Simulation summary

Q: What does r2SCAN give for Ho2CuGe4O12 (P-1)?
A: The vib. free energy (50 K) is 72 meV/atom, the vib. free energy (100 K) is 70 meV/atom, the vib. free energy (200 K) is 60 meV/atom, the vib. free energy (298 K) is 43 meV/atom, the vib. free energy (600 K) is -44 meV/atom and the vib. free energy (1000 K) is -214 meV/atom.

Q: What does r2SCAN+rVV10 give for amorphous Zn-Ga-Zr-In-O (cation ratio Zn:Ga:Zr:In = 49:25:20:6) (remark: a learned potential made the glass)?
A: The Cahill minimum lattice thermal conductivity at 300 K is 0.96 W m-1 K-1, the high-temperature minimum thermal conductivity (Cahill model) is 1.1 W m-1 K-1, the longitudinal sound speed c_L is 5.21 km s⁻¹ and the transverse sound velocity is 2.64 km s⁻¹.

Q: What does HSE06 give for W4RuRhAg2 (P4/mmm) (1 + 1 superlattice)?
A: The theoretical VBM–CBM gap is 0.00 eV.

Q: What does r2SCAN give for Mg2Rh3Si (Cmmm)?
A: The width of the photon-energy range with hyperbolic dispersion is 0.00 eV and the mean imaginary dielectric constant ε₂ due to interband transitions at wavelengths of 800 to 2500 nm is 26.

Q: What does r2SCAN give for Mn2Ni (Pnma)?
A: The partial DOS of Mn 3d states at E_F per eV and Mn atom is 0.24 and the partial DOS of Ni 3d states at E_F per eV and Ni atom is 0.28.

Task: estimate the r2SCAN+U result for trirutile CrTa2O6 (P42/mnm).
Answer: volume 11.3 Å³ per atom
Measurements on it find a volume of 11.64 Å³/atom (diffraction).

Q: What does HSE06 + spin-orbit coupling give for Hg0.6875Mg0.3125Te/CdSe0.125Te0.875 on CdTe(001)?
A: The E_c(CdSe0.125Te0.875) - E_c(Hg0.6875Mg0.3125Te) is 0.438 eV, the E_v(Hg0.6875Mg0.3125Te) - E_v(CdSe0.125Te0.875) is 0.179 eV, the theoretical bandgap of Hg0.6875Mg0.3125Te is 0.524 eV and the theoretical bandgap of CdSe0.125Te0.875 is 1.141 eV.

Task: estimate the r2SCAN result for Ba4PoTe3 (Pm-3m) (+2.4% biaxial strain in the (001) plane, other dimensions held).
Answer: lowest zone-center optical phonon frequency (negative if imaginary) 38.42 cm^-1, ⟨ε_∞⟩ 5.330 and direction-averaged n(0) 2.309

Task: estimate the r2SCAN+rVV10 result for ordered Hg0.25Zn0.75Te (Pmn21).
Answer: Bader volume averaged over Hg sites 28.7 Å3, Bader volume averaged over Zn sites 16.9 Å3 and Bader volume averaged over Te sites 39.3 Å3

Task: estimate the r2SCAN result for Ba2AuScO6 (Fm-3m) (at 300 K).
Answer: lattice thermal conductivity κ_L 7.1 W m-1 K-1, isotope-pure lattice thermal conductivity (LTC) 7.1 W m-1 K-1, lattice contribution to the thermal conductivity with 100 nm grains 4.6 W m-1 K-1, lattice thermal diffusivity 2.9 mm²/s, C_V/V 2.48 MJ/(m³ K) and heat-capacity-weighted mean anharmonic linewidth relative to frequency (%) 1.8

Task: estimate the r2SCAN+rVV10 result for a film of Ti2AlN(10-10) (P63/mmc) on AlSb(110) (F-43m) (remark: this method failed a lab check: work of separation).
Answer: separation work 1.06 J/m^2

Q: What does r2SCAN+rVV10 give for Ag4Sn3Se8 (R-3m)?
A: The elastic stiffness C11 is 87.6 GPa, the elastic stiffness C12 is 53.0 GPa, the elastic stiffness C13 is 38.3 GPa, the elastic stiffness C33 is 117 GPa, the elastic stiffness C44 is 7.2 GPa and the elastic stiffness C14 is 6.4 GPa.

Q: What does r2SCAN+rVV10 give for CrTeS (P3m1)?
A: The electron occupation of the 3p subshell per sulfur atom is 4.6 and the occupied S 3p band center relative to the Fermi level is -3.34 eV.

Task: estimate the r2SCAN+rVV10 result for C4H8Br4STe (P-1).
Answer: elastic stiffness C11 23.0 GPa, elastic stiffness C12 6.5 GPa, elastic stiffness C13 5.4 GPa, elastic stiffness C22 18.9 GPa, elastic stiffness C23 7.2 GPa and elastic stiffness C33 21.2 GPa

Q: What does r2SCAN+rVV10 with HSE06 band edges give for Im-3m Nb(110) on R-3m CdCl2(0001) (remark: this method failed a lab check: a barrier's change between two metals on one substrate)?
A: The φ_Bn is -0.133 eV and the φ_Bp is 4.99 eV.

Task: estimate the HSE06 result for a gold atom occupying an yttrium lattice site (site 4 of 4) in Ba3Y4O9 (R3) (25% Au).
Answer: theoretical HOMO-LUMO gap 2.204 eV, M_tot per cell 2 μB and maximum atom-resolved spin moment 0.923 μB